The first ionization energy of indium is 5.79 eV.

Tables give the first ionization energy of tin as 7.34 eV.

The measured first ionization energy of antimony is 8.61 eV.

Tellurium's first ionization energy is 9.01 eV.

The measured first ionization energy of iodine is 10.45 eV.

For xenon, the first ionization energy is 12.13 eV.